| Formula | Space group | System | Functional | Remark | Cell volume per atom [Å³/atom] | experiment |
|---|---|---|---|---|---|---|
| NiSeTe | P2_13, cubic | pressurized to 7.5 GPa | DFT-r2SCAN | - | 18.1 | - |
| BaNiIrAs2 | I-4m2 | - | DFT-r2SCAN | - | 20.8 | - |
| Cu2AuIn | Pmmn, orthorhombic | - | DFT-r2SCAN | - | 15.3 | - |
| ScZn2Al | Ama2 | - | DFT-r2SCAN | - | 16.4 | - |
| YSc2Ir3 | P4/mmm, tetragonal | - | DFT-r2SCAN | - | 17.6 | - |
| Hf9W4Se | P63/mmc | - | DFT-r2SCAN | - | 20.3 | - |
| Cd4Se3O | P-43m | - | vdW-DF-cx | - | 24.7 | - |
| La2O2(SO4) | C2/c, monoclinic | - | revPBE+D3 | - | 13.8 | - |
| Na2BeGeS4 | I-4 | - | DFT-PBEsol | - | 20.4 | - |
| PbCu(HF2)F4 | P-1, triclinic | - | DFT-r2SCAN | - | 12.6 | - |
| PbTi2SnO6 | Amm2, orthorhombic | +1.2% equibiaxial strain in (001) | SevenNet-0 (machine-learned potential) | - | 14.2 | - |
| V4CN3 | Cmm2 | - | DFT-r2SCAN | - | 8.6 | - |
| YPb2 | I4_1/amd, tetragonal | - | r2SCAN+SOC | - | 31.0 | YPb2 (Cmcm): volume = 27.77 Å³/atom (diffraction) |
| Be31InPTe31 | P1, triclinic | - | DFT-r2SCAN | - | 22.8 | - |
| Zr8Co2FeNi | P422, tetragonal | - | DFT-r2SCAN | - | 18.5 | - |
| CuMnGaS3 | I-42d, tetragonal | - | DFT-r2SCAN | - | 19.4 | - |
| PdBe | P2_13, cubic | - | DFT-r2SCAN | - | 11.5 | PdBe (Pm-3m): volume = 11.13 Å³/atom (diffraction) |
| Li2Hg2IrO6 | C2/m, monoclinic | - | DFT-r2SCAN | - | 12.7 | - |
| AlB3N4 | P-4m2 | +1.5% uniaxial strain along [110] | WC | - | 7.0 | - |
| ZrCo12B6 | R-3m, rhombohedral | - | DFT-r2SCAN | - | 9.5 | - |
| Sn7C | Pmm2, orthorhombic | - | DFT (LDA) | - | 27.6 | - |
| MgLa2 | Cmcm | -1% biaxial strain in the (001) plane | DFT-PBEsol | - | 31.1 | - |
| Cs2SrCdBi2 | P-4m2 | - | LAK | - | 46.4 | - |
| MgMn2O3 | Immm, orthorhombic | - | DFT-PBEsol | not the ground state | 10.1 | - |
| Li3SmI6 | C2/m | - | r2SCAN+rVV10 | - | 33.8 | - |
| alpha-quartz GeO2 | - | - | r2SCAN-L | - | 13.5 | volume = 13.54 Å³/atom (298 K, diffraction) |
| Al5N4 | P3m1, trigonal | - | DFT-r2SCAN | - | 11.6 | - |
| V2CrP6 | P6/mmm, hexagonal | - | MACE-MPA-0 (machine-learned potential) | doubtful: it relaxed to a cell whose proportions differ from the given one's by over 8% | 13.7 | - |
| CaScGe2 | Amm2 | - | DFT-r2SCAN | - | 21.6 | - |
| Ti3V2Ge3 | P63/mcm | - | r2SCAN+rVV10 | - | 15.0 | - |
| TlCrGeSe3 | P2_1/m, monoclinic | - | r2SCAN+rVV10 | - | 24.6 | - |
| Ti5Co4Cu | P4/mmm, tetragonal | - | DFT-r2SCAN | - | 13.6 | - |